Crystal	Space group	System	observed	Functional	Volume [Å³ per atom]
PbTaF7	P21/m	-	-	DFT-r2SCAN	14
AgSnBi	P4/nmm	-	-	DFT-PBEsol	27
Ga₂InCeI₆	R3	-	-	r2SCAN+U	44
LiPbNpO5	C2/c	-	-	DFT-r2SCAN	15
Mn2F5	C2/c	-	-	r2SCAN+U	11
Ga₂PdLaGe	Imm2	-	-	DFT-r2SCAN	20
1T-tantalum diselenide	P3̄m1	[112̄0] axis strained uniaxially by +0.8%	unstrained TaSe2 (P63/mmc): volume = 21.58 Å³/atom (diffraction)	rVV10	23
Al₃AgTi₄	Pmmm	-	-	TPSS	16
ditungsten boride	I4/mcm	-	volume = 12.26 Å³/atom (diffraction)	r2SCAN+SOC	12
UNi₂Ba₂S₅	C2/m	-	-	DFT-r2SCAN	23
InGa2N2As	P3m1	-	-	DFT (LDA)	16
Al₂Ir	Fm3̄m	-	-	DFT-HSE06	17